Simulation summary

In experiments on InPt3 (Pm-3m), the volume is 15.86 Å³/atom (diffraction). rev-vdW-DF2 gives L12 InPt₃ a cell volume per atom of 16.3 Å3/atom. Experiment gives TlCl (Pm-3m) a volume of 29.68 Å³/atom (diffraction). r²SCAN+D3 predicts that CsCl-type TlCl (remark: D3 may have made this false) has a cell volume per atom of 27.6 Å3/atom. r2SCAN meta-GGA gives rock salt CdO (remark: may be too low, without LO-TO splitting) a maximum phonon frequency of 478 1/cm. r2SCAN meta-GGA gives Ir2ZnGa2 [P4/mbm] a lightness in the CIE L*a*b* color space of 78, a redness (a*) of -1, a CIE b* of 5 and a C* of 5. HSE06+D3 gives SrO₂H₂ [Pnma, No. 62] a net spin moment of 0.00 μ_B/atom. r²SCAN+rVV10 gives P63/mmc MoS2(0001) on I41/amd ScVO4(101) a work of separation per unit area of 0.39 J m-2, a shortest interfacial contact distance of 2.95 Å and an interface dipole potential step ΔV of -0.09 eV. PBEsol + spin-orbit coupling predicts that niggliite (SnPt) has a highest phonon energy ħω_max of 25 meV. r²SCAN+rVV10 gives Ac4P3S [Cmmm] a cell volume per atom of 30.3 Å3/atom. r²SCAN+rVV10 gives Ca3Ag2Zn2Sb4 [P-3m1] a mean Ca Bader volume of 14.8 Å³, a mean Ag Bader volume of 24.0 Å³, a mean Zn Bader volume of 18.6 Å³ and a mean Sb Bader volume of 37.5 Å³. HSE06 + spin-orbit coupling predicts that conduction electrons in CsNbP₂O₈ [C2/m, No. 12] has a Seebeck coefficient (1e+18 cm⁻³ doping, 900 K) of -754 μV K⁻¹, a Seebeck coefficient (1e+19 cm⁻³ doping, 900 K) of -556 μV K⁻¹, a Seebeck coefficient (1e+20 cm⁻³ doping, 900 K) of -359 μV K⁻¹ and a Seebeck coefficient (1e+21 cm⁻³ doping, 900 K) of -171 μV K⁻¹. r2SCAN meta-GGA predicts that the 121Sb Mössbauer spectrum of Nb2BSb [P63/mmc] has a chemical isomer shift of antimony with respect to InSb of 0.92 mm/s, an e²qQ for Sb of 6.80 mm/s, a principal EFG component V_zz at the Sb site of -15.5 ×10²¹ V/m² and a Sb quadrupolar asymmetry parameter η_Q of 0.00. HSE06 hybrid DFT predicts that Zn2V2O7 [P-1] has a calculated minimum direct band gap of 4.43 eV. HSE06 hybrid DFT gives AlCuNa₂F₇ [Imma, No. 74] a calculated band-gap energy of 4.40 eV. r2SCAN meta-GGA predicts that Y₃GeN₂ [P6₃/mmc, No. 194] has a particle elongation (Gibbs–Wulff construction) of 1.58, a flatness of the minimum-surface-energy crystal shape of 1, a dominant facet family's share of the equilibrium crystal shape (ECS) area of 53 %, a Wulff-shape surface energy Σγ_hkl A_hkl/ΣA_hkl of 1.317 J m-2, a formation energy of a 5-nanometer particle of -1.335 eV per atom and a sphericity of the Wulff shape of 0.91. r²SCAN+rVV10 gives Ag(111) on NbSi2(11−21) (C40 structure) an interface separation energy of 2.16 J m-2, a metal–substrate work of adhesion W_a (not exceeding 2σ_metal) of 2.16 J m-2, a wetting angle of 42 deg and an interface distance d_int of 2.23 Å. HSE06 hybrid DFT gives MoCdN₂ [P6₃mc, No. 186] (-1% uniaxial deformation along [0001]) a mean density of states in a window of roughly ±0.2 eV centred on E_F of 0.085 states/eV per atom. PET-MAD-S 1.6 (machine-learned potential) gives ZnSn₂PbS₄ [P4mm, No. 99] a cell volume per atom of 23.7 Å3/atom. r²SCAN+rVV10 shifted to the HSE06 gap gives C₆H₁₈N₄O₄ [P2₁/c, No. 14] a b-axis refractive index at 589 nm of 1.53, a refractive index n_c at 589 nm of 1.59 and a refractive index n at 589 nm for polarisation normal to (100) of 1.61. r²SCAN+rVV10 shifted to the HSE06 gap gives Tl₅K₃Br₈ [R3̄m, No. 166] a n(E ⊥ c) at 589 nm of 2.05 and a refractive index n_c at 589 nm of 2.06. DFT (PBEsol) gives an IrCr(110) slab [P4/mmm, No. 123] (16.8 Å thick layer) (remark: doubtful: the cells may be in different spin or electronic states, so their differences needn't come from the stated change) a mean density of states in a window of roughly ±0.2 eV centred on E_F of 1.216 states/eV per atom. HSE06 + spin-orbit coupling gives valence-band holes in CaBO₃H [P2₁/c, No. 14] a Seebeck coefficient (1e+18 cm⁻³ doping, 300 K) of 733 μV K⁻¹, a Seebeck coefficient (1e+19 cm⁻³ doping, 300 K) of 534 μV K⁻¹, a Seebeck coefficient (1e+20 cm⁻³ doping, 300 K) of 338 μV K⁻¹ and a Seebeck coefficient (1e+21 cm⁻³ doping, 300 K) of 154 μV K⁻¹. r²SCAN+U predicts that FeCoLaCaO₆ [Pc, No. 7] has an electron effective mass along [010] of 0.94 m0, an effective mass m_n* for electrons 5° away from the a axis of 1.0 m0 and a m_e* at 5° from the ab-plane normal of 1.2 m0. r2SCAN meta-GGA gives Au₄Zr₃Ge₄ [Pm, No. 6] a mean net atomic charge of Zr from Bader analysis of 1.60 e, a mean net atomic charge of Au from Bader analysis of -0.82 e and a mean net atomic charge of Ge from Bader analysis of -0.37 e. optB88-vdW gives TaSe2 [R-3m] (+3% biaxial strain in the (0001) plane, other dimensions held) a lowest optical-branch frequency at the BZ center (negative for an imaginary mode) of 128.3 1/cm.